DFT results

| Crystal | Symmetry | System | lab value | Method | Volume [Å³ per atom] |
|---|---|---|---|---|---|
| α′-Ag<sub>3</sub>In | Pm-3m, #221 | - | volume 17.79 Å³/atom (diffraction) | LAK | 20.5 |
| Ca1 Na2 S4 Ti1 | C2, #5 | - | - | r2SCAN+rVV10 | 20.3 |
| Ag1 Lu1 Na2 O3 | P4/mmm, #123 | - | - | r2SCAN | 13.3 |
| wurtzite ZnO | P6<sub>3</sub>mc, #186 | (0001) in-plane biaxial strain of +1% | unstrained ZnO (P63mc): volume 11.90 Å³/atom (293 K, diffraction) | r2SCAN | 12.0 |
| Ba4 Co3 O7 | I-43m, #217 | - | - | r2SCAN+U | 17.0 |
| Ba1 Si1 | Cmcm, #63 | - | volume 30.97 Å³/atom (diffraction) | r2SCAN | 31.6 |
| NbCoCuAl | P4mm | - | - | PBE | 13.5 |
| C4H2P2OCl4 | P-421m | - | volume 19.62 Å³/atom (193 K, diffraction) | r2SCAN+D4 | 19.4 |
| C2 Ti1 V1 | P4/mmm, #123 | - | - | PBE | 9.6 |
| NaCl-type ScAs | - | (001) in-plane biaxial strain of +2% | unstrained ScAs (Fm-3m): volume 20.39 Å³/atom (diffraction) | PBE | 21.3 |
| D022 NbAl<sub>3</sub> | - | under 5 GPa | - | PET-MAD-S 1.6 (machine-learned potential) | 15.2 |
| hexagonal graphite (C) | - | (0001) in-plane biaxial strain of +0.5% | unstrained C (P63/mmc): volume 8.82 Å³/atom (diffraction) | GFN1-xTB (tight binding) | 8.6 |
| antiperovskite Mn<sub>3</sub>PdN | - | - | volume 12.60 Å³/atom (diffraction) | r2SCAN | 12.6 |
| MgZnO2 | R3m | - | - | PBE+D3 | 12.1 |
| La3MgSb5 | P63/mcm | - | - | r2SCAN+rVV10 | 28.2 |
| As1 Li2 Rh1 | F-43m, #216 | - | - | PBE | 13.3 |
| BaGe2S5 | C2 | - | BaGe2S5 (Fd-3m): volume 25.84 Å³/atom (diffraction) | r2SCANh | 25.4 |
| Mo1 N2 Ti1 | Imm2, #44 | (001) in-plane biaxial strain of -2.4% | - | PBE | 9.5 |
| Al3N2P | P3m1 | - | - | PBEsol | 13.2 |
| Cu | Fm-3m | +1% uniaxial strain along [111] | unstrained Cu (Fm-3m): volume 11.49 Å³/atom (180 K, diffraction) | PBE | 11.9 |
| Cs1 Na1 Sn1 Te5 | I4/mcm, #140 | - | - | r2SCAN | 35.9 |
| rock-salt SiC | Fm-3m, #225 | - | SiC (24-layer polytype, R3m): volume 10.37 Å³/atom (diffraction) | r2SCAN | 8.2 |
| Ca2FeVO6 | C2/m | - | - | PBE+U | 11.3 |
| S2 Sb1 Ta1 | P-6m2, #187 | - | - | r2SCAN | 20.9 |